According to r2SCAN, Sr2BeGa2Si (space group P-6m2) has an average volume per atom of 23.7 Å3/atom.
At the r2SCAN+rVV10 level, NaAcTl2 (space group Fm-3m) shows an average volume per atom of 30.6 Å3/atom.
At the SevenNet-0 (machine-learned potential) level, cooperite (platinum monosulfide) (-0.5% strain applied along the [001] axis) shows an average volume per atom of 19.2 Å3/atom. As measured, unstrained PtS (P42/mmc) has a volume of 18.36 Å³/atom (diffraction).
At the PET-OMAD-S (machine-learned potential) level, β-strontium cyanamide (space group R-3m) (ε_biax = +1.6% in the (0001) plane) shows an average volume per atom of 17.2 Å3/atom. When unstrained SrCN2 (R-3m) is measured, the volume is 17.12 Å³/atom (293 K, diffraction).
At the r2SCAN level, cubic indium(III) phosphide (space group F-43m) (ε_biax = -1% in the (111) plane) shows an average volume per atom of 25.3 Å3/atom. Measurements on unstrained InP (F-43m) find a volume of 25.27 Å³/atom (diffraction).
According to PBEsol, PtCu3 (space group Pm-3m) (ε_biax = -0.75% in the (111) plane) has an average volume per atom of 12.2 Å3/atom.
According to r2SCAN+U, Sr2CoMnO6 (space group P4/mmm) has an average volume per atom of 11.2 Å3/atom.
At the r2SCAN+rVV10 level, Cs2NiBr6 (space group Fm-3m) shows an average volume per atom of 31.8 Å3/atom.
According to PET-OMAD-S (machine-learned potential), L21 ScPd2Al has an average volume per atom of 15.7 Å3/atom.
At the LDA level, ordered PbTe0.25S0.75 (space group Pm-3m) shows an average volume per atom of 26.5 Å3/atom.
According to r2SCAN+U, LiCrTcO4 (space group Imm2) has an average volume per atom of 10.4 Å3/atom.
At the r2SCAN level, LaMgGa (space group P-62m) shows an average volume per atom of 25.6 Å3/atom. As measured, LaMgGa (P-62m) has a volume of 25.56 Å³/atom (diffraction).
According to r2SCAN, AcPdGe (space group P63/mmc) has an average volume per atom of 24.9 Å3/atom.
At the r2SCAN level, ZnPt2RhO6 (space group Cmmm) shows an average volume per atom of 11.1 Å3/atom.
According to r2SCAN, potassium sulfocyanate (space group Ima2) has an average volume per atom of 21.9 Å3/atom. Experiment gives KSCN (Pbcm) a volume of 20.93 Å³/atom (diffraction).
According to PBE0, MgHfF6 (space group Fm-3m) has an average volume per atom of 15.9 Å3/atom.
According to r2SCAN+rVV10, barium metavanadate (space group C2/m) has an average volume per atom of 13.4 Å3/atom.
According to r2SCAN, AgScS2 (space group C2) has an average volume per atom of 19.8 Å3/atom.
According to HSE06, Fe2Ge2O7 (space group C2/m) has an average volume per atom of 11.6 Å3/atom.
According to PET-OMAD-S (machine-learned potential), rubidium indium diselenide (space group R-3m) has an average volume per atom of 28.2 Å3/atom. In the lab, RbInSe2 (C2/c) shows a volume of 32.77 Å³/atom (diffraction).
At the r2SCAN level, In6PbTe2 (space group I4mm) shows an average volume per atom of 31.3 Å3/atom.
According to PBE, CaLaTa2N4 (space group P2/m) has an average volume per atom of 12.9 Å3/atom.
At the r2SCAN+rVV10 level, Rb2CuFeCl6 (space group Fm-3m) shows an average volume per atom of 23.3 Å3/atom.
According to r2SCAN, Zr2ReIn (space group P4/mmm) has an average volume per atom of 19.7 Å3/atom.
At the PBE+rVV10L level, ZrW2 (space group Fd-3m) shows an average volume per atom of 18.6 Å3/atom. In the lab, it shows a volume of 18.40 Å³/atom (diffraction).
At the r2SCAN level, CuPaCl6 (space group P1) (non-spin-polarized) shows an average volume per atom of 29.2 Å3/atom.
At the PBE level, Co3NiFe4 (space group Im-3m) (-1.5% strain applied along the [001] axis) shows an average volume per atom of 11.5 Å3/atom.
At the r2SCAN level, Eu2Ga3Ge (space group P-6m2) shows an average volume per atom of 23.5 Å3/atom.
At the PBEsol+D3 level, half-Heusler lithium zinc arsenide (P = 12 GPa) shows an average volume per atom of 14.5 Å3/atom.
According to PBE, rock salt strontium sulphide has an average volume per atom of 28.0 Å3/atom. Experimentally, it has a volume of 27.26 Å³/atom (diffraction).
According to PBE, ordered In0.75Al0.25As (space group P-4m2) has an average volume per atom of 27.9 Å3/atom.
According to r2SCAN, PbBe2N2 (space group I4/mcm) has an average volume per atom of 12.2 Å3/atom.